Simulation summary

Formula & Space group & experiment & Theory & Remark & Result \\
\hline
MgPt3 & Pm-3m & formation enthalpy -178 kJ/mol (powder, 298 K, solution calorimetry in tin) & r2SCAN & - & energy above hull 0.0 meV/atom; cohesive energy 5.31 eV/atom; states at Fermi level 0.94 per eV per atom; unenhanced Sommerfeld coefficient 8.88 mJ/(mol K²); density 16.7 g/cm³; formation energy with spin-orbit coupling -0.595 eV/atom \\
Fe3O2(PO4)2 & P21/c & - & r2SCAN+U & - & isochoric heat capacity (50 K) 33 J/(mol K); isochoric heat capacity (100 K) 98 J/(mol K); isochoric heat capacity (200 K) 196 J/(mol K); isochoric heat capacity (298 K) 253 J/(mol K); isochoric heat capacity (600 K) 328 J/(mol K); isochoric heat capacity (1000 K) 356 J/(mol K) \\
Ba4Bi3O10 & I4/mmm, #139 & - & r2SCAN & - & energy above hull 22 meV/atom; cohesive energy 4.63 eV/atom; states at Fermi level 0.15 per eV per atom; unenhanced Sommerfeld coefficient 5.9 mJ/(mol K²); density 7.51 g/cm³; formation energy with spin-orbit coupling -1.993 eV/atom \\
Ba3SrMg8 & R3m, #160 & - & r2SCAN & - & energy above hull 13 meV/atom; cohesive energy 1.89 eV/atom; states at Fermi level 1.05 per eV per atom; unenhanced Sommerfeld coefficient 29.8 mJ/(mol K²); density 2.87 g/cm³ \\
Ti5WMn6 & Cmmm & - & r2SCAN & - & cohesive energy 4.33 eV/atom; states at Fermi level 0.73 per eV per atom; unenhanced Sommerfeld coefficient 20.8 mJ/(mol K²); density 7.84 g/cm³; formation energy with spin-orbit coupling -0.099 eV/atom \\
SmBi2O4Br & P4/mmm, #123 & - & r2SCAN & - & isochoric heat capacity (50 K) 53.6 J/(mol K); isochoric heat capacity (100 K) 97.6 J/(mol K); isochoric heat capacity (200 K) 148.8 J/(mol K); isochoric heat capacity (298 K) 172.0 J/(mol K); isochoric heat capacity (600 K) 192.0 J/(mol K); isochoric heat capacity (1000 K) 196.8 J/(mol K) \\
amorphous Fe45Co28B15Zr12 & - & - & r2SCAN & a learned potential made the glass & vibrational entropy at 300 K 3.31 k_B per atom; zero-point energy 43.4 meV/atom \\
CrRh5Pt2 & I4/mmm, #139 & - & r2SCAN & - & energy above hull 35 meV/atom; cohesive energy 5.38 eV/atom; states at Fermi level 0.94 per eV per atom; unenhanced Sommerfeld coefficient 17.76 mJ/(mol K²); density 14.17 g/cm³; formation energy with spin-orbit coupling -0.118 eV/atom \\
NaLiAl2Te4 & I-4 & - & r2SCAN+rVV10 & - & vibrational entropy (50 K) 60.0 J/(mol K); vibrational entropy (100 K) 128.8 J/(mol K); vibrational entropy (200 K) 232.8 J/(mol K); vibrational entropy (298 K) 304.8 J/(mol K); vibrational entropy (600 K) 438.4 J/(mol K); vibrational entropy (1000 K) 539.2 J/(mol K) \\
ZrCoZn5 & P4/mmm, #123 & - & r2SCAN & - & energy above hull 98 meV/atom; cohesive energy 2.67 eV/atom; states at Fermi level 0.29 per eV per atom; unenhanced Sommerfeld coefficient 4.90 mJ/(mol K²); density 7.16 g/cm³ \\
TiSb3S8 & R-3m, #166 & - & r2SCAN+rVV10 & - & vibrational entropy (50 K) 41 J/(mol K); vibrational entropy (100 K) 120 J/(mol K); vibrational entropy (200 K) 266 J/(mol K); vibrational entropy (298 K) 372 J/(mol K); vibrational entropy (600 K) 571 J/(mol K); vibrational entropy (1000 K) 722 J/(mol K) \\
SrSn2Se4 & Cmcm, #63 & SrSn2Se4 (orthorhombic): density 5.245 g/cm³ (calculated from X-ray cell) & r2SCAN+rVV10 & - & energy above hull 50 meV/atom; cohesive energy 3.77 eV/atom; states at Fermi level 0.24 per eV per atom; unenhanced Sommerfeld coefficient 3.92 mJ/(mol K²); density 5.64 g/cm³; formation energy with spin-orbit coupling -0.954 eV/atom \\